When CaCs2H4 [I4/mmm] is calculated with an estimate of Ce³⁺'s light (PBEsol ΔSCF and a learned potential's force constants), the estimated Stokes shift for trivalent cerium is 0.32 eV and the estimated bandwidth of each component of the Ce³⁺ emission doublet at 300 K is 335 meV.

When GdI3 [R-3] is calculated with an estimate of Ce³⁺'s light (r2SCAN+U ΔSCF and a learned potential's force constants), the estimated Stokes shift for trivalent cerium is 0.14 eV and the estimated bandwidth of each component of the Ce³⁺ emission doublet at 300 K is 143 meV.